Li3AgNb8O22 [P1], (001) surface
functional: r²SCAN
surface energy per unit area: 0.9 J/m^2

alpha-antimony trioxide
functional: PBE0
length of lattice vector a: 11.473 Å
measured: a = 11.108 Å (alpha, cubic senarmontite, 20 K, powder neutron diffraction)

TaNb<sub>14</sub>Sb [P4/mmm], neutral Nb vacancy defect (site 1 of 5), 32-site supercell
functional: OFR2
density of states N(E) averaged over approximately E<sub>F</sub> ± 0.4 eV: 1.135 states/eV per atom

GaAl3N4 [R3m]
functional: DD-r2SCANH
computed E<sub>g</sub>^dir: 5.205 eV
measured: GaAl3N4 (alloy, P63mc): band gap = 5.2 eV (film, doped, 295 K, photoluminescence)